PBEsol run on Ga₂AlPAs₂ in I4̄m2, No. 119 (remark: doubtful) finished: average electronic part of the relative permittivity = 11.38, Tr(κ_L)/3 at 300 K = 35.63 W/m-K, basal-plane (⊥ c) lattice thermal conductivity at T = 300 K = 39.75 W/m-K, directionally averaged lattice thermal conductivity at 300 K without isotope scattering = 36.43 W/m-K, long-wavelength refractive index n_∞ averaged over polarisation directions = 3.373
PBE run on ordered Cs₀.₂₅Li₀.₇₅F in Pm3̄m, No. 221 finished: average electronic part of the relative permittivity = 2.138, long-wavelength refractive index n_∞ averaged over polarisation directions = 1.462, extraordinary minus ordinary refractive index = 0.000
PBEsol run on rutile TiO₂ in P4₂/mnm, No. 136 finished: average electronic part of the relative permittivity = 7.960, long-wavelength refractive index n_∞ averaged over polarisation directions = 2.821 [expt.: electronic permittivity 7.37 (rutile, weighted mean over directions), refractive index 2.616 (rutile, at 589 nm, lower of two principal indices)]
PBEsol run on bixbyite In2O3 in Ia-3 (remark: doubtful) finished: average electronic part of the relative permittivity = 4.918, long-wavelength refractive index n_∞ averaged over polarisation directions = 2.218 [expt.: electronic permittivity 3.95, refractive index 2.08 (cubic, Tl2O3 type, at 589.3 nm)]
PBEsol run on InAl2PAs2 in I-4m2 (remark: doubtful) finished: average electronic part of the relative permittivity = 10.49, Tr(κ_L)/3 at 300 K = 17.04 W/m-K, basal-plane (⊥ c) lattice thermal conductivity at T = 300 K = 20.16 W/m-K, directionally averaged lattice thermal conductivity at 300 K without isotope scattering = 17.06 W/m-K, long-wavelength refractive index n_∞ averaged over polarisation directions = 3.238
LDA run on Rb₃AgCl₄ in Pm3̄m, No. 221 finished: average electronic part of the relative permittivity = 3.207, long-wavelength refractive index n_∞ averaged over polarisation directions = 1.791, extraordinary minus ordinary refractive index = 0.000
PBEsol run on ScTaO₄ in Cmmm, No. 65 finished: average electronic part of the relative permittivity = 5.355, long-wavelength refractive index n_∞ averaged over polarisation directions = 2.314
PBEsol run on cubic SrTiO₃, started as Pm-3m finished: average electronic part of the relative permittivity = 6.358, long-wavelength refractive index n_∞ averaged over polarisation directions = 2.521, extraordinary minus ordinary refractive index = 0.000 [expt.: electronic permittivity 5.2 (perovskite), refractive index 2.41 (visible light); SrTiO3 (phase not stated): size of the birefringence 0.0024 (single crystal, fully 18O-substituted, approximate low-temperature maximum, under 1.40 kV/cm along [110], rotating analyzer)]
PBE+D3 run on rock-salt SrTe, -1.2% biaxial strain in the (111) plane finished: average electronic part of the relative permittivity = 6.182, long-wavelength refractive index n_∞ averaged over polarisation directions = 2.486, extraordinary minus ordinary refractive index = 0.007 [expt.: unstrained SrTe (Fm-3m): refractive index 2.408 (at 589 nm)]
PBEsol run on K₄BeSb₂ in R3̄m, No. 166 (remark: doubtful) finished: average electronic part of the relative permittivity = 4.941, Tr(κ_L)/3 at 300 K = 0.895 W/m-K, basal-plane (⊥ c) lattice thermal conductivity at T = 300 K = 0.912 W/m-K, lattice thermal conductivity κ_L along c at 300 K = 0.860 W/m-K, directionally averaged lattice thermal conductivity at 300 K without isotope scattering = 0.896 W/m-K, long-wavelength refractive index n_∞ averaged over polarisation directions = 2.223
PBEsol run on t-HfO₂ finished: average electronic part of the relative permittivity = 5.133 [expt.: HfO2 (phase not stated): electronic permittivity 4 (from refractive index squared)]
PBEsol run on ordered Cs₀.₇₅Rb₀.₂₅H in Pm3̄m, No. 221 finished: average electronic part of the relative permittivity = 3.212, long-wavelength refractive index n_∞ averaged over polarisation directions = 1.792, extraordinary minus ordinary refractive index = 0.000
PBEsol run on zinc-blende BP finished: average electronic part of the relative permittivity = 9.305, long-wavelength refractive index n_∞ averaged over polarisation directions = 3.050, extraordinary minus ordinary refractive index = 0.000 [expt.: electronic permittivity 8.6 (zincblende), refractive index 2.98 (single crystal, Brewster angle at 778 nm)]
PBEsol run on Ba₃Al₃Si₂GeH₃ in R3, No. 146 (remark: doubtful) finished: average electronic part of the relative permittivity = 15.17, long-wavelength refractive index n_∞ averaged over polarisation directions = 3.895
PBEsol run on rock-salt MgSe in Fm3̄m, No. 225 finished: average electronic part of the relative permittivity = 6.709, long-wavelength refractive index n_∞ averaged over polarisation directions = 2.590, extraordinary minus ordinary refractive index = 0.000 [expt.: electronic permittivity 5.95 (rock-salt), refractive index 2.48 (halite type, at 589 nm)]
PBE+D3(BJ) run on B₂NP in Amm2, No. 38 (remark: doubtful) finished: average electronic part of the relative permittivity = 8.257, long-wavelength refractive index n_∞ averaged over polarisation directions = 2.873